First-principles data

compound & space group & system & experimental value & theory & result \\
\hline
cubic AsBrTe & F-43m, #216 & (110) surface plane & - & r2SCAN+rVV10 & VBM depth below vacuum 5.71 eV \\
tetragonal BeTe2Zn & P-4m2, #115 & - & - & r2SCAN with spin-orbit coupling & coefficient of the k-linear term in the conduction-band-edge spin splitting calculated with r2SCAN 0.19 eV Å; proportion of Rashba-type spin texture at the CB edge calculated with r²SCAN 0.00 %; proportion of conduction band edge spin polarization along one axis, r2SCAN meta-GGA 50 %; overall uniaxial spin fraction at the conduction band minimum in r²SCAN 50 %; valley splitting energy at the top of the valence band with the r2SCAN meta-GGA 0.000 meV \\
monoclinic HfSc8Zr2 & C2/m, #12 & - & - & r2SCAN meta-GGA & net spin moment 0.00 μB/atom \\
monoclinic Cl11FeLa6 & C2/m, #12 & - & - & HSE06 hybrid DFT & maximum absolute local magnetic moment on Fe (atomic-sphere integration) 1.52 μB; maximum absolute local magnetic moment on La (atomic-sphere integration) 0.11 μB \\
1L-PtSTe/1L-MoxW1−xS2 (x = 0.5) & - & - & - & HSE06 with r2SCAN's spin-orbit shift & computed band gap E_g of the bottom layer 2.051 eV; computed band gap E_g of the top layer 1.230 eV \\
CsLi2(OH)3 & P21/m & - & - & r2SCAN meta-GGA & distance to the convex hull 0.0 meV atom⁻¹; energy of cohesion 3.74 eV per atom; D_calc 3.22 g/cc \\
monoclinic O6Pd2Rb2Zn & C2/m, #12 & - & - & r2SCAN + spin-orbit coupling & VB spin splitting 0.00 meV; spin-splitting parameter α of the valence band 0.00 eV Å; conduction-band spin splitting Δ_c 0.00 meV; CB spin-splitting coefficient α 0.00 eV Å \\
tetragonal Al3Cu2Ni & P4/mmm, #123 & - & - & r2SCAN meta-GGA & V_zz(Ni) 0.50 ×10²¹ V/m²; η_Q(Ni) 0.00; magnitude of C_Q(Ni) 1.97 MHz; highest pure quadrupole resonance frequency of nickel 0.987 MHz; V_zz(Cu) -0.57 ×10²¹ V/m²; η_Q(Cu) 0.00 \\
rhombohedral Na2O7PbV2 & R32, #155 & - & - & r2SCAN meta-GGA & effective hole mass parallel to the ab plane 3.2 m0; hole effective mass along [001] 10 m0 \\
orthorhombic indium antimonide & Cmcm, #63 & +1% biaxial strain in the (100) plane & unstrained InSb (F-43m): volume 33.85 Å³/atom (diffraction) & DFT (PBEsol) & mean atomic volume 27.5 Å^3/atom \\
wurtz-kesterite Li2Se4SnZn & - & - & - & r2SCAN meta-GGA & C44 17.3 GPa; C55 15.8 GPa; C66 13.2 GPa; C15 -0.2 GPa; C25 0.0 GPa; C35 0.4 GPa \\
trigonal HfPtTe6Zr & P3m1, #156 & - & - & r2SCAN+rVV10 & electronic density of states near the Fermi level (within about 0.2 eV) 0.237 states/eV per atom \\
orthorhombic BaGa4Te7 & Pmn21, #31 & - & - & r2SCAN meta-GGA & D_calc 5.31 g/cc; energy relative to competing phases 26 meV atom⁻¹; energy of cohesion 3.14 eV per atom \\
tetragonal bilayer strontium ruthenate & - & +1.8% shear strain between [110] and [001] & - & CHGNet 0.3.0 (machine-learned potential) & strain energy 0.419 meV atom⁻¹; σ_shear 0.580 GPa \\
Mn2FeSnO6 & P1 & - & - & r2SCAN + spin-orbit coupling & anisotropy constant K 0.64 MJ/m³; E_MAE 0.15 meV per magnetic atom; μ₀H_a 3.8 T; magnetic hardness parameter 2.14; theoretical (BH)_max 35 kJ/m³; net spin magnetization 0.42 T \\
tetragonal Ag7In2MgSn2 & I4/mmm, #139 & - & - & r2SCAN meta-GGA & 4d-projected local density of states at the Fermi level per eV per silver atom 0.042; 5s-projected local density of states at the Fermi level per eV per indium atom 0.11; 5p-projected local density of states at the Fermi level per eV per indium atom 0.43; 5s-projected local density of states at the Fermi level per eV per tin atom 0.063; 5p-projected local density of states at the Fermi level per eV per tin atom 0.59 \\